Values from experiment

composition & method & unit cell volume [Å³] \\
\hline
SiHg4Se6 (Cc, 44 atoms per cell, diffraction) & experiment & 1138 \\
LaCrGe3 (P63/mmc, 10 atoms per cell, polycrystal, 295 K, powder X-ray diffraction) & experiment & 191.8 \\
Cs2PbCl6 (Fm-3m, Z = 4, diffraction) & experiment & 1130 \\
Dy2O2Bi (ThCr2Si2 type, I4/mmm, Z = 2, polycrystal, nominal O amount 1.3, powder XRD Rietveld) & experiment & 200.1 \\
LiMnHSO5 (P21/c, 36 atoms per cell, diffraction) & experiment & 380.2 \\
LaAuO3 (Pbcm, Z = 4, diffraction) & experiment & 300.3 \\
Th2AlH4 (I4/mcm, 28 atoms per cell, powder neutron diffraction) & experiment & 379.3 \\
SnS2O6F2 (P21/c, Z = 4, diffraction) & experiment & 656.5 \\
HoCrO4 (I41/a, Z = 4, diffraction) & experiment & 281.9 \\
Sm2CoGa8 (Ho2CoGa8 type, P4/mmm, Z = 1) & experiment & 202.5 \\
CdO2 (cP12, Pa-3, Z = 4) & experiment & 149.7 \\
H11C5NO (P21/c, 72 atoms per cell, 150 K, diffraction) & experiment & 614 \\
Zn3P2 (P42/nmc, Z = 8, diffraction) & experiment & 743.8 \\
PuCo2 (MgCu2 type, Fd-3m, Z = 8) & experiment & 352 \\
ZrCoSb (F-43m, 12 atoms per cell, 300 K, powder XRD) & experiment & 224.1 \\
BCl3 (BCl3 type, P63/m, Z = 2, 108 K) & experiment & 209.7 \\
La (cF4, Fm-3m, 4 atoms per cell) & experiment & 149.5 \\
Be2Cr (C14, P63/mmc, Z = 4) & experiment & 111 \\
Si3N4 (β, P63/m, Z = 2) & experiment & 144.7 \\
NaB9H10C (Pna21, Z = 4, 298 K, diffraction) & experiment & 831.1 \\
HfSe2 (C6, P-3m1, 3 atoms per cell) & experiment & 74.17 \\
ThSiO4 (α, zircon type (thorite), I41/amd, 24 atoms per cell, grown from fluoride melt) & experiment & 322.7 \\
RbI (Fm-3m, Z = 4) & experiment & 389 \\
Na2AgSb (Cmcm, Z = 4) & experiment & 423.9 \\
Cr (Im-3m, 2 atoms per cell) & experiment & 24.39 \\
BaC2 (CaC2 type, I4/mmm, 6 atoms per cell) & experiment & 137.5 \\
Gd(GeRu)2 (I4/mmm, Z = 2, single crystal, 300 K, single-crystal X-ray diffraction) & experiment & 176.9 \\
PbS (Fm-3m, 8 atoms per cell, powder X-ray diffraction) & experiment & 208.5 \\
PrCdPd (P-62m, Z = 3, diffraction) & experiment & 204.8 \\
SnS (Pnma, Z = 4, diffraction) & experiment & 196.3 \\
C7H6Cl2N2S (P-1, Z = 2, 291 K, diffraction) & experiment & 457 \\
MnH4N2 (I41/acd, Z = 32, diffraction) & experiment & 2111 \\